First ionisation energy
- thulium: 6.18 eV
- ytterbium: 6.25 eV
- lutetium: 5.43 eV
- hafnium: 6.83 eV
- tantalum: 7.55 eV
- tungsten: 7.86 eV
- rhenium: 7.83 eV
- osmium: 8.44 eV
- iridium: 8.97 eV
- platinum: 8.96 eV